Calculations on rhombohedral Pt2CuAg intermetallic in R-3m, No. 166 with r²SCAN yield a density of states at the Fermi level with spin-orbit coupling of 0.40 per eV per atom.
With r2SCAN+rVV10, we obtain for non-crystalline 59.2SiO2-40.8CaO (mol%) (remark: a learned potential made the glass) a harmonic specific heat at 500 K of 0.914 kJ/(kg K) and a harmonic specific heat at 600 K of 0.962 kJ/(kg K).
With r2SCAN+U, we obtain for LaMn2CmO6 in Pmc21 an enthalpy of formation of -2.94 eV per atom.
Calculations on Sr5Au2O8 in I4/mmm with r²SCAN yield a cell volume per atom of 15.0 Å³ per atom. When Sr5Au2O8 (F222) is measured, the volume is 14.97 Å³/atom (diffraction).
With r²SCAN, we obtain for rhombohedral CaRhIr2Ga4 intermetallic in R-3m, No. 166 an enthalpy of formation of -0.61 eV per atom.
With r²SCAN, we obtain for monoclinic magnesium beryllium telluride (Mg3Be4Te7) in C2, No. 5 a theoretical density of 4.41 g/cc, an energy relative to the most stable decomposition products of 43 meV per atom and an atomization energy per atom of 3.27 eV per atom.
Calculations on monolayer HfSe2 in contact with Os(10-10) with r2SCAN+rVV10 yield a work of adhesion W_adh for rigid separation of 1.310 J m⁻², an interlayer distance of 2.267 Å, a contact work function of 5.123 eV and a vacuum level (VL) shift due to the added sheet of -0.216 eV.
Calculations on orthorhombic Al3AsSb2 in Imm2, No. 44 with r²SCAN yield an enthalpy of formation of -0.37 eV per atom.
With HSE06, we obtain for rhombohedral gold rhodium fluoride (AuRhF6) in R-3, No. 148 a high-frequency relative permittivity of 7.06, a refractive index of 2.66, a birefringence of 0.279, a sub-bandgap reflectance of 0.205 and an electronic polarizability volume of 16.6 Å³ per formula unit.
Calculations on monoclinic C19H17ClO in P21, No. 4 with HSE06 yield a calculated band gap of 4.12 eV.
Calculations on trigonal HfZr4S3Se7 in P3m1, No. 156 with HSE06+D3(BJ) yield a calculated band gap of 0.82 eV.
With HSE06, we obtain for tetragonal Cs2K5O2Cl3 in I4/mmm, No. 139 a calculated band gap of 2.47 eV.
With r²SCAN, we obtain for Ge(110) with a V3Pd overlayer an interfacial energy of 0.42 J m⁻².
With r2SCAN+rVV10, we obtain for CuInSiSe4 in I-4 an enthalpy of formation of -0.53 eV per atom.
Calculations on monoclinic potassium cerium plutonium selenide (K2Ce2PuSe6) in C2/m, No. 12 with r2SCAN+rVV10 yield a magnetic moment per atom of 0.00 Bohr magnetons per atom.
With r²SCAN, we obtain for tetragonal Ti2ON in P4/mmm, No. 123 an enthalpy of formation of -2.23 eV per atom.